Simulation summary

manganese chromium oxide (Mn₅Cr₃O₁₆) (Cm); r2SCAN+U; hull distance: 77 meV per atom; theoretical density: 4.65 g/cm^3
calcium manganese protactinium oxide (CaMnPa₂O₈) (Cmmm); r2SCAN; hull distance: 185 meV per atom; cohesive energy of the solid: 6.63 eV/atom; theoretical density: 7.02 g/cm^3; ΔEf with SOC: -3.248 eV/atom
cesium protactinium vanadium oxide (CsPaV₂O₈) (P3̄m1); r2SCAN; hull distance: 0.0 meV per atom; cohesive energy of the solid: 6.21 eV/atom; theoretical density: 4.00 g/cm^3; ΔEf with SOC: -2.959 eV/atom
Cu₃O₂(SO₄) (P2₁); r2SCAN+U; hull distance: 79 meV per atom; theoretical density: 4.76 g/cm^3
S₄N₂ (tetrasulfur dinitride) (P4₂nm); r2SCAN+rVV10; hull distance: 439 meV per atom; cohesive energy of the solid: 3.23 eV/atom; theoretical density: 2.23 g/cm^3 [experimental value: S4N2 (phase not stated): density = 2.21 g/cm³]
bismuth scandium molybdenum oxide (BiScMoO₆) (P3̄1c); r2SCAN; hull distance: 75 meV per atom; cohesive energy of the solid: 5.58 eV/atom; theoretical density: 6.24 g/cm^3; ΔEf with SOC: -2.297 eV/atom
SrZrGe2O7 (C2); r2SCAN; hull distance: 12 meV per atom; cohesive energy of the solid: 5.86 eV/atom; theoretical density: 4.72 g/cm^3
rubidium thallium platinum fluoride (RbTlPtF₆) (P312); r2SCAN; hull distance: 71 meV per atom; cohesive energy of the solid: 3.59 eV/atom; theoretical density: 5.31 g/cm^3; ΔEf with SOC: -2.048 eV/atom
InPS₄ (P2₁/c); r2SCAN+rVV10; hull distance: 24 meV per atom; cohesive energy of the solid: 3.55 eV/atom; theoretical density: 3.12 g/cm^3 [experimental value: InPS4 (tetragonal, I-4): density = 3.177 g/cm³ (calculated from X-ray cell)]
platinum iridium oxide (Pt₃IrO₈) (P6₃mc); r2SCAN; hull distance: 120 meV per atom; cohesive energy of the solid: 4.49 eV/atom; theoretical density: 10.47 g/cm^3; ΔEf with SOC: -0.615 eV/atom; E_coh (SOC): 4.33 eV/atom
bytízite (Cu₃SbSe₃); r2SCAN; hull distance: 31 meV per atom; cohesive energy of the solid: 3.30 eV/atom; theoretical density: 6.28 g/cm^3; ΔEf with SOC: -0.177 eV/atom [experimental value: formation enthalpy = -164 kJ/mol, or -0.2428 eV/atom (powder, 298 K, EMF)]
α-Zr2O(PO4)2 (C2/m); r2SCAN; hull distance: 0.0 meV per atom; cohesive energy of the solid: 6.45 eV/atom; theoretical density: 3.72 g/cm^3
MgMn₅O₉F (P1); r2SCAN+U; hull distance: 92 meV per atom; theoretical density: 4.13 g/cm^3
Ti₂Mn₂RhIrGe₂ (P4̄m2); r2SCAN; hull distance: 152 meV per atom; cohesive energy of the solid: 5.03 eV/atom; theoretical density: 10.16 g/cm^3; ΔEf with SOC: -0.511 eV/atom
CsCmPo₂ (R3̄m); r2SCAN+rVV10; hull distance: 0.0 meV per atom; cohesive energy of the solid: 3.77 eV/atom; theoretical density: 7.74 g/cm^3; M_tot: 0.00 μB per formula unit; ΔEf with SOC: -1.212 eV/atom
C18H20CdN6O8 (P-1); r2SCAN+rVV10; hull distance: 181 meV per atom; cohesive energy of the solid: 4.88 eV/atom; theoretical density: 1.99 g/cm^3